Calculated properties

chalcopyrite silver gallium telluride | r²SCAN+rVV10 shifted to the HSE06 gap | static index of refraction (electronic only): 3.04 | clamped-ion dielectric permittivity ε(∞): 9.23 | n(589 nm): 3.72 | long-wavelength birefringence: 0.004 | Δn at 589 nm: 0.003 | direct absorption edge (α = 1 μm⁻¹): 1.40 eV [experiment: refractive index = 3 (infrared refractive index), electronic permittivity = 11 (chalcopyrite, along c), size of the birefringence = 0.038 (at 1300 nm)]
glassy Si0.88B0.12O0.292N1.099 | r²SCAN with HSE06's shift (remark: a learned potential made the glass) | calculated band gap energy by the Tauc method: 4.674 eV | n at 633 nm: 1.956